## Tl4SnS4 (P21)
r2SCAN results
D_calc: 6.49 g/cm3
ΔE vs. competing phases: 16 meV/atom
cohesive energy of the solid: 3.09 eV atom⁻¹
experimental value: Tl4SnS4 (P21/c): density = 6.9 g/cm³

## γ-Mg2SiO4
HSE06 results
computed band gap: 6.8 eV
experimental value: Mg2SiO4 (forsterite, olivine, Pnma): band gap = 8.8 eV (approximate)

## SnCsBr3 (No. 127)
r2SCAN+rVV10 results
D_calc: 4.29 g/cm3
ΔE vs. competing phases: 1 meV/atom
cohesive energy of the solid: 3.09 eV atom⁻¹

## Cu2BaGeAs (No. 107)
PBEsol results
room-temperature resistivity: 34 micro-ohm cm

## Nb2VCN2 (No. 139)
PBEsol results
atomic volume: 10 Å^3/atom

## Cu2LiO3 (No. 71)
r2SCAN results
D_calc: 5.77 g/cm3
cohesive energy of the solid: 4.06 eV atom⁻¹

## (Zn, Te)-codoped GaAs (10^20.7 and 10^18.7 cm⁻³, respectively) grown at 1000 °C with anion share 0.7 under a hydrogen partial pressure of 10^−1.5 bar and post-annealed at 425 °C
r2SCAN results
log10 of the free hole concentration p in cm⁻³: 20.70
log₁₀(compensating charge density/cm⁻³): 18.11
log10 concentration at the solubility limit (at./cm³): 20.84
supersaturation Δμ: -0.106 eV

## tetragonal GeO2, at p = 1.5 GPa
HSE06@PBE results
computed band gap: 3.5 eV
experimental value: GeO2 (rutile, P42/mnm) at ambient pressure: band gap = 4.68 eV (10 K, optical absorption)